Simulation summary

We ran DFT-r2SCAN on In2Ni in I4/mcm, No. 140 and found that its enthalpy of formation is -0.1 eV/atom.
We ran PBEsol with the coupling to phonons on PtPd2Ti in I4/mmm, No. 139 and found that its Sommerfeld constant γ is 3.12 mJ/(mol K²).
We ran DFT-PBEsol on NbO2 in Pbcn (wavelength: 633, thickness: 200) and found that its redness (a*) is 2, its color coordinate b* is 29, its chroma C* is 29, its solar-weighted absorptance of a planar surface is 54 %, its visible light transmittance of a film 200 nm thick is 0.0 % and its width of the energy window where the principal components of Re ε differ in sign is 0.00 eV.
We ran DFT-r2SCAN on Mn2PaP2 in I4/mmm, No. 139 and found that its enthalpy of formation is -0.8 eV/atom.
We ran DFT-r2SCAN on Zn4PtNi3 in I4/mmm, No. 139 and found that its bulk modulus is 176 GPa.
We ran DFT-r2SCAN on ordered YRe2Si0.5Ge0.5C in Amm2, No. 38 ((001) in-plane biaxial strain of -3.6%) and found that its calculated band-gap energy is 0.0 eV.
We ran DFT-r2SCAN on Ti3Mg2CN4 in R-3m, No. 166 and found that its density is 4.38 g/cc, its signed distance to the hull of all other phases (positive above) is 21 meV atom⁻¹, its cohesive energy per atom is 5.86 eV/atom and its N(EF) is 0.06 per eV per atom.
When HfSiC2 in R3m (-2.4% biaxial strain in the (0001) plane) is calculated with SCAN, the mean atomic volume is 13 Å^3/atom.
In the lab, Al2GaN3 (alloy, P63mc) shows a band gap of 4.87 eV (film, optical transmittance and reflectance). When Al2GaN3 in P-3m1, No. 164 is calculated with DFT-PBE, the calculated band-gap energy is 2.9 eV.
When AuKTe in P63/mmc, No. 194 is calculated with DFT-r2SCAN, the enthalpy of formation is -0.8 eV/atom.
When LiBiC2O6 in R-3, No. 148 is calculated with DD-r2SCANH with spin-orbit coupling, the minimum direct energy gap less the fundamental gap with the dielectric-dependent hybrid DD-r²SCANH is 0.11 eV.
When SnO, doped with 10^20.1 cm⁻³ In, grown at 700 °C with anion share 1 and 10^−3 bar of hydrogen is calculated with r2SCAN (remark: hydrogen from H2 or its compound with the anion, whichever gives it the lower chemical potential), the log10 hole carrier concentration (cm-3) is 19.89, the acceptor energy level is 0.0867 eV and the chemical potential excess over saturation is 0.105 eV.